Computed values

- Ru3Pd in Pm-3m: PET-OMAD-S (machine-learned potential) mean coefficient of linear thermal expansion at T = 300 K 9.104 ppm/°C, overall Grueneisen parameter (T = 300 K) 2.749, heat capacity at 300 K under constant pressure 96.56 J/(mol K), standard entropy at 298.15 K 127.04 J/(mol K)
- Mo: DFT-PBEsol mean coefficient of linear thermal expansion at T = 300 K 4.978 ppm/°C, overall Grueneisen parameter (T = 300 K) 1.642, heat capacity at 300 K under constant pressure 23.79 J/(mol K), standard entropy at 298.15 K 28.79 J/(mol K); vs experiment: linear thermal expansion coefficient 4.8 10⁻⁶/K (bcc, 273 to 373 K), Grüneisen parameter 1.57 (bcc, 298 K, from expansion, compressibility and heat capacity), heat capacity 23.8 J/(mol K) (295 K), standard entropy 29 J/(mol K) (cubic, 298 K)
- cubic K2MgZnF6 in Fm-3m: PET-OMAD-S (machine-learned potential) mean coefficient of linear thermal expansion at T = 300 K 17.68 ppm/°C, overall Grueneisen parameter (T = 300 K) 1.404, heat capacity at 300 K under constant pressure 226.3 J/(mol K), standard entropy at 298.15 K 276.8 J/(mol K)
- rock-salt BaS in Fm-3m: DFT-PBEsol mean coefficient of linear thermal expansion at T = 300 K 12.94 ppm/°C, overall Grueneisen parameter (T = 300 K) 1.438, heat capacity at 300 K under constant pressure 48.86 J/(mol K), standard entropy at 298.15 K 78.82 J/(mol K); vs experiment: linear thermal expansion coefficient 12 10⁻⁶/K (cubic, 298 to 1273 K), heat capacity 49.37 J/(mol K) (298 K), standard entropy 18.7 cal/(mol K) (298.15 K, low-temperature calorimetry)